First-principles data

Calculations on SrMgIn2 (space group Pnma) with r2SCAN meta-GGA yield a second-order elastic constant C44 of 30.7 GPa, a second-order elastic constant C55 of 22.5 GPa and a second-order elastic constant C66 of 34.1 GPa.
Calculations on CdHgS₂ (space group P2₁/m, monoclinic) with r2SCAN+rVV10 yield an average Bader charge of Hg of 0.56 e, an average Bader charge of Cd of 0.93 e and an average Bader charge of S of -0.75 e.
Measurements on AlPO4 (α-quartz type, P3121) find a Debye temperature of 492.5 K (298 K, from elastic constants, ultrasonic pulse). With r2SCAN meta-GGA, we obtain for low-cristobalite aluminum phosphate (space group C222₁, orthorhombic) a maximum phonon frequency of 1259 1/cm, a highest zone-center longitudinal optical phonon frequency of 1259 1/cm, a phonon band centre of 550 1/cm, a Debye temperature Θ_D based on the mean phonon frequency ⟨ω⟩ of 1055 K, a largest gap in the phonon spectrum of 340 1/cm and a zero-point vibrational energy (ZPVE) of 102.3 meV per atom.
With HSE06 hybrid DFT, we obtain for GeIrTe (space group P2₁/c, monoclinic) a theoretical smallest valence-to-conduction band separation at the same k-point of 1.63 eV, a theoretical E_g^SOC of 1.32 eV and a theoretical min. direct gap (incl. SOC) of 1.69 eV.
With r2SCAN + SOC, we obtain for YBe2B4O8(BO3) (space group Pna21) an energy separation of the spin-split valence bands of 1 meV and a spin-splitting energy ΔE (CB) of 0.00 meV.
In experiments on TlCuSe2 (I-42d), the formation enthalpy is -97.22 kJ/mol (298 K, EMF with liquid electrolyte). With BEEF-vdW, we obtain for TlCuSe₂ (space group P-4m2, tetragonal) an enthalpy of formation of -0.21 eV/atom.
Calculations on Ag2Au9Ga (space group P4/mmm) with r2SCAN meta-GGA yield an absorptive part of the interband relative permittivity at 3 eV of 8.4 and an absorptive part of the interband relative permittivity at 5 eV of 4.6.
Calculations on wolframite-type iron tungstate with r2SCAN+U (remark: Two compounds that might be among its lowest competing phases, W8O21 (from the Materials Project, space group Pbam, with 116 atoms in its primitive cell) and W25O73 (from the Materials Project, space group P2/c, with 196 atoms in its primitive cell), went uncalculated, so the energy above the hull may be too low) yield a distance to the convex hull of 0.0 meV per atom.
Calculations on CrNa₃N₃ (space group Cmc2₁, orthorhombic) with r2SCAN meta-GGA yield a distance to the convex hull of 0.0 meV per atom, a cohesive energy of the solid of 3.47 eV/atom and a density of 2.82 g/cc.
With r2SCAN+rVV10, we obtain for HgSrI₂ (space group R-3m, rhombohedral) an average Bader volume per Sr atom of 20.3 Å3, an average Bader volume per Hg atom of 49.4 Å3 and an average Bader volume per I atom of 53.7 Å3.
Calculations on Be₂KAsH₂ (space group Cmcm, orthorhombic) with r2SCAN meta-GGA yield a Be NQCC (absolute value) of 0.250 MHz, a maximum beryllium nuclear quadrupole resonance (NQR) frequency of 0.127 MHz, an As-site V_zz of 2.46 ×10²¹ V/m², a (V_xx − V_yy)/V_zz at the As site of 0.69, an As NQCC (absolute value) of 18.5 MHz and a maximum arsenic nuclear quadrupole resonance (NQR) frequency of 9.97 MHz.
Calculations on Mg2Ni3Sb (space group R-3m) with r2SCAN meta-GGA yield a bulk modulus B_0 of 119 GPa.
Calculations on amorphous Si46Mg22Al17Zr15 oxide with r2SCAN+rVV10 (remark: a learned potential made the glass; this method failed its lab check; its conductivities tend to be low) yield a κ_AF at 600 K of 1.10 W/m·K.
With r2SCAN meta-GGA, we obtain for ZrNb2N (space group P4/nmm) an absorptive part of the interband relative permittivity at 0.5 eV of 82, an absorptive part of the interband relative permittivity at 0.75 eV of 53, an absorptive part of the interband relative permittivity at 1 eV of 53, an absorptive part of the interband relative permittivity at 1.25 eV of 48, an absorptive part of the interband relative permittivity at 1.5 eV of 28 and an absorptive part of the interband relative permittivity at 2 eV of 18.
Calculations on yttrium tantalate (YTaO₄) (space group Cmc2₁, orthorhombic) (+1.5% uniaxial strain along [001]) with HSE06+BSE yield an electron–hole binding energy of the lowest direct excitonic state of 0.490 eV, a photon energy of the first optically allowed exciton resonance of 4.808 eV and a n at 589 nm including e–h interaction of 2.205.
With SOGGA, we obtain for Co₇Rh (space group Fm-3m, cubic) a D(E) averaged from about 0.2 eV below to about 0.2 eV above E_F of 1.249 states/eV per atom, a spin polarization P close to the Fermi level of -59.29 % and a largest on-site spin moment of 1.793 μ_B.
Calculations on the (110) face of IrFeTiSi (space group F-43m, cubic) with r2SCAN meta-GGA yield a γ_surf of 2.05 J m-2.
Calculations on B₂Al₂P₃As (space group P3m1, trigonal) with DFT (PBEsol) (remark: doubtful) yield a one-third of the trace of the high-frequency dielectric tensor of 10.20 and a mean long-wavelength refractive index of 3.194.
With PET-OMat-S (machine-learned potential), we obtain for Ga₂AgLiTe₄ (space group I-4, tetragonal) (+3.6% uniaxial strain along [110], other dimensions held) a min. optical phonon freq. at Γ (imag. as negative) of 36.76 1/cm.
Calculations on C₁₁H₁₅Cl₂NO₆ (space group P-1, triclinic) with r2SCAN+rVV10 yield a N-site V_zz of -2.27 ×10²¹ V/m², a (V_xx − V_yy)/V_zz at the N site of 0.85, a N NQCC (absolute value) of 1.12 MHz and a maximum nitrogen nuclear quadrupole resonance (NQR) frequency of 1.08 MHz.
Calculations on 3R β-copper(I) thiocyanate with r2SCAN meta-GGA yield a m_e* of 1.70 m₀.
With PET-MAD-S 1.6 (machine-learned potential), we obtain for PoAlGaTe₄ (space group I-4, tetragonal) (remark: without LO-TO splitting) a highest phonon wavenumber at q = 0 (without LO–TO splitting) of 335 1/cm.
With r2SCAN+rVV10, we obtain for AcPbLiS₃ (space group P2₁/m, monoclinic) a m_e* of 0.90 m₀.
With r2SCAN meta-GGA, we obtain for Zn₂Cd₂MgS₅ (space group Imm2, orthorhombic) (-0.5% biaxial strain in the (001) plane) an elastic strain energy of 0.227 meV per atom and a mean in-plane stress (negative in compression) of -0.328 GPa.
Calculations on AlGaCuMg₃Y₃ (space group P-6, hexagonal) with r2SCAN meta-GGA yield an occupation n_4d per Y atom of 2.3, a mean energy of the filled yttrium 4d states measured from the Fermi level of -1.41 eV, an occupation n_3d per Cu atom of 9.8, a mean energy of the filled copper 3d states measured from the Fermi level of -2.99 eV, an occupation n_4s per Ga atom of 1.3 and a mean energy of the filled gallium 4s states measured from the Fermi level of -6.12 eV.
Calculations on TlTaF6 (space group R-3m) with SevenNet-l3i5 (machine-learned potential) yield a C44 of 3.19 GPa, a Poisson's ratio from the Hill-averaged bulk and shear moduli of 0.360, an aggregate compressional wave velocity V_P of 2.013 km s⁻¹, a v_t (polycrystal) of 0.941 km s⁻¹ and a Debye temperature derived from elastic moduli of 118.4 K.
With r2SCAN meta-GGA, we obtain for Au₂PrSi₂ (space group I4/mmm, tetragonal) an enthalpy of formation of -0.66 eV/atom.
With PBEsol+D3, we obtain for SnGe₂SiSe₈ (space group P-4, tetragonal) (+1% biaxial strain in the (100) plane) a theoretical minimum direct band gap of 1.733 eV.
With r2SCAN meta-GGA, we obtain for SrFe2Al9 (space group P6/mmm) an energy span of the magnon dispersion of 280 meV.
Calculations on MnSr₂N₃ (space group Cmce, orthorhombic) (at 300 K) with r2SCAN meta-GGA yield a lattice thermal conductivity κ_L in the a direction of 4.1 W/m·K, a LTC along the b-axis of 3.2 W/m·K and a κ_ph ∥ c of 3.7 W/m·K.
With HSE06 hybrid DFT, we obtain for the (110) face of Y₂SbTe (space group P4/mmm, tetragonal) (9.2 Å film) (remark: doubtful: it includes the strain energy of another functional's geometry) a γ_surf of 0.49 J m-2.
Calculations on CaMg7Cu5 (space group Imm2) with r2SCAN meta-GGA yield a L* of 90, an a* (CIELAB colour) of 1, a yellowness (b*) of 10 and a chroma C* of 10.